Calculations on monoclinic TiBa₂O₄ with DFT (r2SCAN) yield a zz component of the Ti electric-field-gradient tensor in its principal axis system of 2.17 ×10²¹ V/m², an asymmetry parameter of the electric field gradient at Ti of 0.37, a magnitude of the Ti quadrupole coupling constant of 13.0 MHz and a highest nuclear quadrupole resonance frequency of titanium of 2.74 MHz.
With DFT (r2SCAN), we obtain for RhFe₄Zr in No. 216 (remark: metallic, and in good metals electrons carry most of the heat) a Pugh ratio (K/G) of 2.17, a vl of 5.77 km/s, a shear wave velocity of 3.09 km/s, an average speed of sound of 3.45 km/s, a characteristic Debye temperature Θ of 428 K and a minimum phonon thermal conductivity of 1.2 W/(m·K).
Calculations on C₂₀H₈N₂S₄ in No. 14 (at 0.5 GPa) with HSE06+D3 yield a mean atomic volume of 12 Å³ per atom. Experiment gives C20H8N2S4 (P21/c) at ambient pressure a volume of 11.75 Å³/atom (173 K, diffraction).
Calculations on the F(S) defect in InPS₄ in No. 82 with hybrid DFT (HSE06) yield a transition level ε(−/+) measured from the VBM of 2.16 eV and a transition level ε(−/+) measured down from the CBM of 1.34 eV.
Calculations on Ti₃CuNa₃S₈ in No. 166 with DFT (r2SCAN) yield a μ_0M_s of 0.00 T and a Fermi-level spin polarization of -90 %.
With DFT (r2SCAN), we obtain for the (21-30) surface of wurtzite GaAs in P63mc (ending in GaAs over GaAs) a vertical relaxation of surface gallium (negative towards the centre of the slab) of -0.53 Å and a vertical relaxation of surface arsenic (negative towards the centre of the slab) of 0.19 Å.
Calculations on PtCoF₆ in No. 148 with hybrid DFT (HSE06) yield a calculated Eg (direct) of 3.57 eV and a calculated Eg (with SOC) of 3.46 eV.
With DFT (r2SCAN), we obtain for ZnHgSi₂P₄(102) in No. 82 a surface energy γ of 0.9 J/m².
With PET-OMat-S (machine-learned potential), we obtain for Pd₃Ti₂ in No. 63 a heat of formation of -0.6 eV/atom.
Calculations on Ru₃Ti₂Sc in No. 123 with DFT (r2SCAN) yield a wavelength at the reflectance minimum of 520 nm and a R at the reflectance dip of 54 %.
With DFT (LDA), we obtain for MgAuTa₂ in No. 123 (same cell size and shape as Ta₂AuAl) an electronic DOS in a window of about ±0.2 eV centered on the Fermi energy of 0.574 states/eV per atom and a mean Fermi speed of 5.340 10⁵ m/s.
Calculations on GaCd₂AgS₄ in No. 121 with DFT (r2SCAN) yield a me* in the ab plane of 0.18 m0 and an electron effective mass along c of 0.17 m0.
Calculations on MoTlCsCl₆ in No. 149 with hybrid DFT (HSE06) yield a calculated band gap Eg of 1.2 eV.
Calculations on Np₃NiRb₂O₁₂ in No. 166 with r²SCAN shifted to the HSE06 gap yield a n⊥c (λ = 589 nm) of 2.16 and a c-axis refractive index at 589 nm of 2.15.
Calculations on PtRu₅ in No. 189 with DFT (r2SCAN) yield a phonon-induced electrical resistivity parallel to the basal plane at 300 K of 24.06 uOhm cm, a phonon-limited resistivity along the c axis at 300 K of 10.83 uOhm cm, a λe-ph of 0.383 and an electron mean free path at 300 K of 6.469 nm.
With DFT (r2SCAN), we obtain for AuAl in P4/nmm a net magnetization of 0.0 μ_B/atom.
Calculations on AlZr₂Hf₃ in No. 65 with DFT (r2SCAN) yield an average QTAIM charge of Hf of 0.05 e, an average QTAIM charge of Zr of 0.46 e and an average QTAIM charge of Al of -1.06 e.
With DFT (r2SCAN), we obtain for IrPtO₄ in No. 10 an elastic stiffness C11 of 271 GPa, an elastic stiffness C12 of 155 GPa, an elastic stiffness C13 of 232 GPa, an elastic stiffness C22 of 500 GPa, an elastic stiffness C23 of 185 GPa and an elastic stiffness C33 of 326 GPa.
Calculations on C10H12Br4N2Pb in C2/m with r²SCAN+rVV10 yield an elastic stiffness C44 of 4.2 GPa, an elastic stiffness C55 of 13.6 GPa, an elastic stiffness C66 of 5.3 GPa, an elastic stiffness C15 of -5.3 GPa, an elastic stiffness C25 of -5.2 GPa and an elastic stiffness C35 of -7.9 GPa.
Calculations on half-Heusler YPdSb in F-43m with DFT (r2SCAN) (remark: signs depend on the cell's orientation) yield a piezoelectric matrix element d14 (strain-charge form) of 6.6 pC/N.
Calculations on C₂₄H₃₂N₂O₄ in No. 2 with r²SCAN+rVV10 yield a 2p orbital population per N atom (occupied states) of 3.0 and a centroid of the occupied N 2p PDOS (E_VBM = 0) of -5.36 eV.
Calculations on FeCs₂Cl₄ in No. 139 with r²SCAN+U+rVV10 yield a mean atomic volume of 31 Å³ per atom.
Calculations on In2Ga2PAs3 in R3m (+1% biaxial strain in the (10-10) plane) with PET-OMAD-S (machine-learned potential) yield a mean atomic volume of 25 Å³ per atom.
Calculations on TiHfCrO₇ in No. 2 with r²SCAN+rVV10 yield a heat of formation of -2.8 eV/atom.